{"formula": "Cd2GeN4Si", "sg": "I-4, no. 82", "case": "superlattice, 1/1 stacking", "xc": "LAK", "cell volume per atom [Å³/atom]": 13}
{"formula": "AuCl4K2", "sg": "P4/mmm, no. 123", "xc": "r2SCAN+rVV10 shifted to the HSE06 gap", "direct absorption onset at α = 10 μm⁻¹ [eV]": 1.79, "photovoltaic efficiency limit of a 0.5 μm film from direct optical transitions [%]": 10.0}
{"formula": "spinel cadmium aluminate", "xc": "r2SCAN meta-GGA", "E_f [eV atom⁻¹]": -2.7, "experiment": "formation enthalpy = -1917 kJ/mol, or -2.838 eV/atom (298 K, Kubaschewski's thermochemical tables)"}
{"formula": "Pd2Sc2Si3", "sg": "Cmcm, no. 63", "xc": "r2SCAN meta-GGA", "bare conduction-electron plasma energy Ep [eV]": 2.63, "smallest principal Drude plasma energy ħω_p [eV]": 2.03, "lowest plasmon energy [eV]": 17.61, "solar absorptance αs (opaque) [%]": 48, "T_vis of a 10 nm film [%]": 24, "width of the hyperbolic frequency range [eV]": 0.00}
{"formula": "SiO2", "sg": "I-42d", "case": "N on O's site, in the growth that favours it most", "xc": "r2SCAN with HSE06 band edges", "defect formation enthalpy with the Fermi energy at midgap [eV]": 2.58}
{"formula": "GaNiPdRh", "sg": "F-43m, no. 216", "xc": "r2SCAN meta-GGA", "CIE L*": 81, "a* coordinate in CIELAB color space": -3, "b* value": 4, "C*ab": 5}
{"formula": "F6H4O4PSb", "sg": "C2/c, no. 15", "xc": "r2SCAN+rVV10", "calculated bandgap [eV]": 5.3}
{"formula": "Br10CoEr6", "sg": "P-1, no. 2", "xc": "r2SCAN+rVV10", "shear modulus μ [GPa]": 16.4, "Young's modulus [GPa]": 40.6, "Poisson's ratio": 0.23, "theoretical density [g/cc]": 6.24, "incompressibility K [GPa]": 24.5, "AU": 0.81}
{"formula": "LaO2Rb", "sg": "R-3m, no. 166", "case": "CB electrons", "xc": "r2SCAN+SOC", "900 K Seebeck coefficient when doped to 1e+18 carriers per cubic centimeter [uV/K]": -694, "900 K Seebeck coefficient when doped to 1e+19 carriers per cubic centimeter [uV/K]": -496, "900 K Seebeck coefficient when doped to 1e+20 carriers per cubic centimeter [uV/K]": -300, "900 K Seebeck coefficient when doped to 1e+21 carriers per cubic centimeter [uV/K]": -128}
{"formula": "Al3Ni4Y2", "sg": "Cmce, no. 64", "xc": "r2SCAN meta-GGA", "ε2^inter(0.5 eV)": 82, "ε2^inter(0.75 eV)": 55, "ε2^inter(1 eV)": 37, "ε2^inter(1.25 eV)": 26, "ε2^inter(1.5 eV)": 21, "ε2^inter(2 eV)": 19}
{"formula": "AsNdOZn", "sg": "P4/nmm, no. 129", "case": "300 K", "xc": "r2SCAN meta-GGA", "median group velocity of heat-carrying phonons along the direction of lowest thermal conductivity [km s⁻¹]": 1.9, "median heat-carrier lifetime in the least thermally conductive direction [ps]": 41}
{"formula": "CaLa2Te4", "sg": "I-42d", "xc": "r2SCAN+SOC", "intrinsic a-axis thermopower at 600 K [uV/K]": 524, "intrinsic a-axis thermopower at 900 K [uV/K]": 345, "intrinsic Scc(600 K) [uV/K]": -775, "intrinsic Scc(900 K) [uV/K]": -428}